crystal	symmetry	system	functional	remark	result	experiment
rock-salt BaO	Fm-3m	-	DFT (LDA)	-	average electronic part of the relative permittivity 4.310; directionally averaged long-wavelength refractive index 2.076; optical anisotropy Δn (n_e − n_o) 0.000	electronic permittivity 4 (298 K), refractive index 1.98 (at 589.3 nm, 293 K)
Y2HfTiN2O4	C2	-	DFT (r2SCAN)	-	average electronic part of the relative permittivity 6.010; directionally averaged long-wavelength refractive index 2.451	-
Mg2Cd2Zn2Se5S	C2	-	DFT (PBEsol)	doubtful	average electronic part of the relative permittivity 6.327; directionally averaged long-wavelength refractive index 2.515	-
rhombohedral lanthanum lutetium aluminum oxide (La2LuAlO6)	R-3, #148	-	r²SCAN+D3(BJ)	-	average electronic part of the relative permittivity 4.444; directionally averaged long-wavelength refractive index 2.108; optical anisotropy Δn (n_e − n_o) -0.086	-
triclinic Ba4Sn2SeS7	P1, #1	-	DFT (r2SCAN)	-	average electronic part of the relative permittivity 4.610; directionally averaged long-wavelength refractive index 2.147	-
trigonal lanthanum titanium tantalum oxide (LaTiTaO6)	P-31c, #163	biaxial ε_∥ = +0.5%, (0001) plane	DFT (r2SCAN)	-	average electronic part of the relative permittivity 4.553; directionally averaged long-wavelength refractive index 2.134; optical anisotropy Δn (n_e − n_o) -0.219	-
orthorhombic sodium lithium thallium iodide (NaLi2TlI4)	Cmmm, #65	-	DFT (LDA)	-	average electronic part of the relative permittivity 4.685; directionally averaged long-wavelength refractive index 2.165	-
orthorhombic LiGaSTe	I212121, #24	-	DFT (PBEsol)	-	average electronic part of the relative permittivity 6.656; directionally averaged long-wavelength refractive index 2.580	-
orthorhombic Cs3Rb3Zn2HgTe3	Imm2, #44	-	DFT (r2SCAN)	-	average electronic part of the relative permittivity 5.655; directionally averaged long-wavelength refractive index 2.378	-
tetragonal potassium sodium cadmium telluride (KNaCdTe2)	I-4m2, #119	-	DFT (LDA)	doubtful	average electronic part of the relative permittivity 6.677; directionally averaged long-wavelength refractive index 2.584	-
orthorhombic Cs3H2F	Immm, #71	-	AK13	-	average electronic part of the relative permittivity 2.304; directionally averaged long-wavelength refractive index 1.518	-
Sr2TlInBr2Cl4	P1	-	DFT (PBEsol)	-	average electronic part of the relative permittivity 3.404; directionally averaged long-wavelength refractive index 1.845	-
monoclinic Sr2GeSe4	P21/m, #11	-	DFT (PBEsol)	doubtful	average electronic part of the relative permittivity 6.511; directionally averaged long-wavelength refractive index 2.552	-
rhombohedral cesium bismuth telluride (CsBiTe2)	R-3m, #166	-	DFT (PBEsol)	doubtful	average electronic part of the relative permittivity 11.51; directionally averaged long-wavelength refractive index 3.393	-
Ba4Tl3InBi4	Cm	-	DFT (r2SCAN)	doubtful	average electronic part of the relative permittivity 14.12; directionally averaged long-wavelength refractive index 3.757	-
orthorhombic In2Ga3P4As	Imm2, #44	-	DFT (PBEsol)	doubtful	average electronic part of the relative permittivity 11.72; directionally averaged long-wavelength refractive index 3.423	-
trigonal cesium strontium bismuth bromide (CsSrBiBr6)	P312, #149	-	r²SCAN+D4	-	average electronic part of the relative permittivity 2.892; directionally averaged long-wavelength refractive index 1.701; optical anisotropy Δn (n_e − n_o) -0.093	-
orthorhombic LaLu3Te4F4	Imm2, #44	-	DFT (PBEsol)	doubtful	average electronic part of the relative permittivity 9.030; directionally averaged long-wavelength refractive index 3.005	-
Cs2AgGaF6	Fm-3m	-	EV93	-	average electronic part of the relative permittivity 2.488; directionally averaged long-wavelength refractive index 1.577; optical anisotropy Δn (n_e − n_o) 0.000	-
monoclinic rubidium calcium tin oxide (Rb2CaSnO4)	P2/m, #10	-	r²SCAN+D3(BJ)	-	average electronic part of the relative permittivity 3.472; directionally averaged long-wavelength refractive index 1.863	-
monoclinic Rb2PdAsP	P21/m, #11	-	DFT (r2SCAN)	doubtful	average electronic part of the relative permittivity 6.584; directionally averaged long-wavelength refractive index 2.566	-
tetragonal ordered ZnSe0.25Te0.75	I-42m, #121	-	DFT (PBEsol)	doubtful	average electronic part of the relative permittivity 8.768; directionally averaged long-wavelength refractive index 2.961	-
c-BN	-	-	DFT (LDA)	-	average electronic part of the relative permittivity 4.529; directionally averaged long-wavelength refractive index 2.128; optical anisotropy Δn (n_e − n_o) 0.000	electronic permittivity 4.5, refractive index 2.12 (cubic); BN (hexagonal layered (hBN), P63/mmc): size of the birefringence 0.9 (single crystal, at 250 nm, optically negative, imaging spectroscopic ellipsometry)
tetragonal beryllium cadmium tin phosphide (BeCdSn2P4)	I-4, #82	-	DFT (PBEsol)	doubtful	average electronic part of the relative permittivity 12.21; isotropic average of the lattice thermal conductivity tensor at 300 K 18.66 W/m-K; κ_ph(300 K) perpendicular to the c axis 19.22 W/m-K; lattice thermal conductivity κ_L along c at 300 K 17.53 W/m-K; average lattice thermal conductivity of the isotopically pure crystal at 300 K 19.78 W/m-K; directionally averaged long-wavelength refractive index 3.495	-
orthorhombic Mg2ZnCdPt2O8	Imm2, #44	-	DFT (r2SCAN)	-	average electronic part of the relative permittivity 4.936; directionally averaged long-wavelength refractive index 2.222	-
monoclinic cadmium zinc telluride (CdZn2Te3)	Cc, #9	biaxial ε_∥ = +0.75%, (001) plane	DFT (PBEsol)	doubtful	average electronic part of the relative permittivity 9.147; directionally averaged long-wavelength refractive index 3.024	-
Be2Al2Si2P5N	P1	-1.2% uniaxial strain along [100]	DFT (r2SCAN)	doubtful	average electronic part of the relative permittivity 8.576; directionally averaged long-wavelength refractive index 2.929	-
monoclinic NaAuBaTeSe	P2, #3	-	DFT (PBEsol)	-	average electronic part of the relative permittivity 6.289; directionally averaged long-wavelength refractive index 2.508	-
orthorhombic Rb2CaClI3	Immm, #71	-	DFT (PBEsol)	-	average electronic part of the relative permittivity 3.097; directionally averaged long-wavelength refractive index 1.760	-
tetragonal Rb-Ca-Mg-Bi compound Rb2CaMgBi2	P-4m2, #115	-	DFT (PBEsol)	doubtful	average electronic part of the relative permittivity 8.461; directionally averaged long-wavelength refractive index 2.909	-
trigonal barium nickel palladium oxide (Ba2NiPdO6)	P-3m1, #164	-	DFT (r2SCAN)	-	average electronic part of the relative permittivity 5.446; directionally averaged long-wavelength refractive index 2.334	-
tetragonal magnesium beryllium selenide (MgBeSe2)	I-42d, #122	-	SG4	-	average electronic part of the relative permittivity 5.629; directionally averaged long-wavelength refractive index 2.373; optical anisotropy Δn (n_e − n_o) -0.010	-